Simulation summary

LaTe3 (Cmcm); r2SCAN+rVV10; volume: 32.3 Å³/atom
Al4Co3Pt (Im-3m, #229); HSE06 hybrid DFT (remark: doubtful); volume: 12.8 Å³/atom
SnGaPdIrSr (P4/nmm, #129); r2SCAN meta-GGA; volume: 21.1 Å³/atom
V2CaRb3O8 (C2/m, #12); r2SCAN meta-GGA; volume: 17.2 Å³/atom
Cu2CeBa2Te5 (C2/m, #12); r2SCAN+rVV10; volume: 31.3 Å³/atom
Cd4SSe3 (Pmm2, #25); HSE06 hybrid DFT; volume: 28.1 Å³/atom
HgCdMg2Te4 (I-4, #82), under biaxial strain of +3% in the (001) plane; PET-OMat-S (machine-learned potential); volume: 36.2 Å³/atom
Zr3Mg (P-6m2, #187); MS-PBEl; volume: 23.3 Å³/atom
ScInAl2N4 (R-3m); SCAN; volume: 10.1 Å³/atom
CdI2-type SiS2, P = 2 GPa; r2SCAN+D3(BJ); volume: 17.2 Å³/atom; vs expt.: SiS2 (I-42d) at ambient pressure: volume 21.34 Å³/atom (diffraction)
C5H3BrOS (P21/c, #14); r2SCAN+D3(BJ); volume: 13.4 Å³/atom; vs expt.: volume 13.64 Å³/atom (100 K, diffraction)
C13H8Cl4N2 (P-1, #2); r2SCAN+rVV10; volume: 12.6 Å³/atom